First-principles data

tetragonal ZrCo2Si2 (No. 139), P = 15 GPa by PBEsol => lowest zone-center optical phonon frequency (negative if imaginary) 200.6 cm^-1, average linear thermal expansion coefficient at room temperature 5.303 ppm/°C, mean Gruneisen parameter ⟨γ⟩ (300 K) 1.497, constant-pressure heat capacity at room temperature 104.55 J/(mol K), standard entropy at 298.15 K 102.80 J/(mol K)
B1 TiC by PBEsol => average linear thermal expansion coefficient at room temperature 5.492 ppm/°C, mean Gruneisen parameter ⟨γ⟩ (300 K) 1.542, constant-pressure heat capacity at room temperature 34.24 J/(mol K), standard entropy at 298.15 K 24.18 J/(mol K); vs experimental value: linear thermal expansion coefficient 7.6 10⁻⁶/K (298 to 1123 K), heat capacity 8.04 cal/(mol K) (293 K), standard entropy 24.2 J/(mol K) (298.15 K)
cubic GaNiSi (No. 216) by a learned potential, harmonic, at constant volume, on a structure that the potential relaxed and DFT didn't => constant-volume heat capacity CV at 298 K (MLIP, harmonic approximation) 67.8 J/(mol K)
Nb (Im-3m) by PBEsol => average linear thermal expansion coefficient at room temperature 7.007 ppm/°C, mean Gruneisen parameter ⟨γ⟩ (300 K) 1.638, constant-pressure heat capacity at room temperature 25.05 J/(mol K), standard entropy at 298.15 K 35.42 J/(mol K); vs experimental value: linear thermal expansion coefficient 7.1 10⁻⁶/K (bcc, 298 K), Grüneisen parameter 1.58, heat capacity 24.9 J/(mol K) (bcc, 293 K), standard entropy 36.4 J/(mol K) (298.15 K, evaluated compilation)
antifluorite Rb2Te (No. 225) by PBEsol => lowest zone-center optical phonon frequency (negative if imaginary) 71.89 cm^-1, average linear thermal expansion coefficient at room temperature 28.01 ppm/°C, mean Gruneisen parameter ⟨γ⟩ (300 K) 1.312, constant-pressure heat capacity at room temperature 76.62 J/(mol K), standard entropy at 298.15 K 166.92 J/(mol K)
trigonal TiTeS (No. 156) by r²SCAN+rVV10, harmonic => high-to-low edge ratio of the lowest-lying vibrational band gap at the r2SCAN level (1 if no gap opens) 1.11, E_ZPE (r2SCAN) 34.8 meV/atom, vibrational contribution to the entropy at 298 K using the r²SCAN functional 94.8 J/(mol K), harmonic heat capacity CV at 298 K (r2SCAN) 69.0 J/(mol K)
orthorhombic GaPd2 (No. 62) by PBEsol, quasi-harmonic to first order, at constant pressure, with the electrons' part, if any => molar heat capacity Cp at room temperature using the PBEsol functional 74.1 J/(mol K)
hexagonal Be (No. 194) by PBEsol => standard entropy at 298.15 K 8.794 J/(mol K); vs experimental value: standard entropy 2.3 cal/(mol K) (298 K)
hexagonal Mg5Ca4Li3 (No. 187) by PET-MAD corrected by r²SCAN, by thermodynamic integration => temperature of fusion (T_fus) 669 K, enthalpy of fusion from a DFT-corrected potential 119 kJ/mol, volume change on fusion from a machine-learning potential with DFT corrections 2.8 %
argutite (GeO2) by PBEsol => average linear thermal expansion coefficient at room temperature 5.588 ppm/°C, mean Gruneisen parameter ⟨γ⟩ (300 K) 1.217, constant-pressure heat capacity at room temperature 52.38 J/(mol K), standard entropy at 298.15 K 42.42 J/(mol K); vs experimental value: linear thermal expansion coefficient 4.51 10⁻⁶/K (tetragonal, 300 K, directional average), Grüneisen parameter 1.166 (rutile, 293 K, thermal, from Hill average bulk modulus, ultrasonic pulse), heat capacity 50.4 J/(mol K) (rutile, 293 K), standard entropy 39.71 J/(mol K) (crII, 298.15 K)
hexagonal SnLi5 (No. 191) by r²SCAN, harmonic => high-to-low edge ratio of the lowest-lying vibrational band gap at the r2SCAN level (1 if no gap opens) 1, E_ZPE (r2SCAN) 44.4 meV/atom, vibrational contribution to the entropy at 298 K using the r²SCAN functional 157.8 J/(mol K)
NaPtH3 (Pm-3m) by PBEsol, harmonic => ω_upper/ω_lower for the first phonon band gap (PBEsol, 1 if none) 2.68, ZPE (PBEsol) 114.0 meV/atom, vibrational contribution to the entropy at T = 298 K from DFT-PBEsol 81.0 J/(mol K), wavenumber of the octahedral tilting phonon from DFT-PBEsol (imaginary modes listed as negative) 532 cm^-1
tetragonal Ga2ZnZr (No. 123) by r²SCAN, harmonic => high-to-low edge ratio of the lowest-lying vibrational band gap at the r2SCAN level (1 if no gap opens) 1, E_ZPE (r2SCAN) 28.9 meV/atom, vibrational contribution to the entropy at 298 K using the r²SCAN functional 136.0 J/(mol K)
tetragonal NiYbGeF (No. 129) by PBEsol, harmonic, at constant volume => constant-volume heat capacity at 298 K (PBEsol, harmonic approximation) 92.8 J/(mol K)
cubic Sc3ZrN4 (No. 221) by PET-OMAD-S (machine-learned potential) => average linear thermal expansion coefficient at room temperature 6.419 ppm/°C, mean Gruneisen parameter ⟨γ⟩ (300 K) 1.445, constant-pressure heat capacity at room temperature 150.72 J/(mol K), standard entropy at 298.15 K 119.44 J/(mol K)
quadruple perovskite Ti4Cu3CaO12 by harmonic phonons (r²SCAN+U, with PBEsol's Born charges) => ω_upper/ω_lower of the lowest-lying phonon gap (r2SCAN+U, 1 if none) 1.06, r2SCAN+U ZPE 66.6 meV/atom, vibrational contribution to the entropy at T = 298 K from r2SCAN with a Hubbard U correction 356 J/(mol K), phonon heat capacity at 298 K in the harmonic approximation (r2SCAN+U) 384 J/(mol K); vs experimental value: standard entropy 368.4 J/(mol K) (polycrystal, 298.15 K, low-temperature adiabatic and relaxation calorimetry)
cubic Fr2TeAt6 (No. 225) by r²SCAN+rVV10, harmonic => high-to-low edge ratio of the lowest-lying vibrational band gap at the r2SCAN level (1 if no gap opens) 1.42, E_ZPE (r2SCAN) 9.6 meV/atom, vibrational contribution to the entropy at 298 K using the r²SCAN functional 579.6 J/(mol K)
kotulskite (PdTe) (P63/mmc) by PET-OMAD-S (machine-learned potential) => lowest zone-center optical phonon frequency (negative if imaginary) 83.59 cm^-1, average linear thermal expansion coefficient at room temperature 13.17 ppm/°C, α⊥c(300 K) 12.85 ppm/°C, linear thermal expansivity along c at room temperature 13.83 ppm/°C, mean Gruneisen parameter ⟨γ⟩ (300 K) 2.253, constant-pressure heat capacity at room temperature 49.98 J/(mol K); vs experimental value: heat capacity 12.23 cal/(mol K) (298 K)
trigonal CrLi2O2F (No. 164) by a learned potential, quasi-harmonic to first order, at constant pressure, on a structure that the potential relaxed and DFT didn't => heat capacity at constant pressure at 300 K by a learned potential 117.6 J/(mol K)
rhombohedral HgCa (No. 166) by PET-OMAD-S (machine-learned potential) => average linear thermal expansion coefficient at room temperature 23.84 ppm/°C, mean Gruneisen parameter ⟨γ⟩ (300 K) 1.774, constant-pressure heat capacity at room temperature 50.56 J/(mol K), standard entropy at 298.15 K 96.50 J/(mol K)
NaRh2GaP (I4mm) by PBEsol, quasi-harmonic to first order, at constant pressure => molar heat capacity Cp at room temperature using the PBEsol functional 117.0 J/(mol K)
V2MoP (P42/mmc) by PBEsol, quasi-harmonic to first order, at constant pressure, with the electrons' part, if any => molar heat capacity Cp at room temperature using the PBEsol functional 90.8 J/(mol K)
orthorhombic CsI (No. 63), temperature: 300 by PET-OMAD, anharmonic (SCPH), at 300 K (on a structure that the potential relaxed and DFT didn't) => MLIP-based SCPH volume V at room temperature 52.29 Å³/atom, vibrational entropy at room temperature from SCPH with a machine-learning potential 127.2 J/(mol K); vs experimental value: CsI (Pm-3m): volume 47.62 Å³/atom (diffraction), standard entropy 123.05 J/(mol K) (298.15 K)
tetragonal AlCaSi (No. 109), element: Al by PBEsol, harmonic => ω_upper/ω_lower for the first phonon band gap (PBEsol, 1 if none) 1.05, ZPE (PBEsol) 40.4 meV/atom, vibrational contribution to the entropy at T = 298 K from DFT-PBEsol 86.7 J/(mol K), average Al vibrational frequency (PBEsol) 245 cm^-1, mean force constant of Al (PBEsol) 125 N/m, single-axis r.m.s. vibration amplitude of aluminum at 0 K calculated with the PBEsol functional 0.0664 angstrom
orthorhombic HgNdCsSe3 (No. 63) by PBEsol, harmonic, at constant volume => constant-volume heat capacity at 298 K (PBEsol, harmonic approximation) 146.4 J/(mol K)
hexagonal HgBaO2 (No. 194) by PBEsol, harmonic, at constant volume => constant-volume heat capacity at 298 K (PBEsol, harmonic approximation) 86.8 J/(mol K)
cubic Be4Te3S (No. 215) by PET-OMAD-S (machine-learned potential) => average linear thermal expansion coefficient at room temperature 8.452 ppm/°C, mean Gruneisen parameter ⟨γ⟩ (300 K) 0.961, constant-pressure heat capacity at room temperature 163.12 J/(mol K), standard entropy at 298.15 K 193.68 J/(mol K)
monoclinic MoWO6 (No. 7), temperature: 300 by self-consistent phonons (a learned potential corrected by r²SCAN+rVV10, on DFT's structure as the potential relaxed it when warm) => vibrational free energy at room temperature from SCPH with an r2SCAN-corrected potential 50.7 meV/atom, vibrational entropy at room temperature from SCPH with an r2SCAN-corrected machine-learning potential 145.6 J/(mol K), dynamical stabilization temperature (SCPH, r2SCAN-corrected potential) 0.0 K
tetragonal Ga2Co (No. 123) by PET-OMat, harmonic (on a structure that the potential relaxed and DFT didn't) => MLIP ratio of the top to the bottom of the first phonon gap (1 if gapless) 1, ZPE (MLIP) 30.1 meV/atom, vibrational entropy at 298 K from a machine-learning potential 99.9 J/(mol K), constant-volume heat capacity CV at 298 K (MLIP, harmonic approximation) 70.8 J/(mol K)
rock-salt ScN (Fm-3m) by PBEsol => average linear thermal expansion coefficient at room temperature 7.637 ppm/°C, mean Gruneisen parameter ⟨γ⟩ (300 K) 1.754, constant-pressure heat capacity at room temperature 38.04 J/(mol K), standard entropy at 298.15 K 29.54 J/(mol K); vs experimental value: linear thermal expansion coefficient 8.1 10⁻⁶/K (Debye-Scherrer X-ray diffraction), heat capacity 37 J/(mol K), standard entropy 29.7 J/(mol K) (cubic, 298 K)
antifluorite K2Se (No. 225) by PBEsol => lowest zone-center optical phonon frequency (negative if imaginary) 120.8 cm^-1, average linear thermal expansion coefficient at room temperature 27.72 ppm/°C, mean Gruneisen parameter ⟨γ⟩ (300 K) 1.324, constant-pressure heat capacity at room temperature 75.63 J/(mol K), standard entropy at 298.15 K 133.14 J/(mol K)
orthorhombic La2SeS2 (No. 62) by a learned potential, harmonic, at constant volume, on a structure that the potential relaxed and DFT didn't => constant-volume heat capacity CV at 298 K (MLIP, harmonic approximation) 118.0 J/(mol K)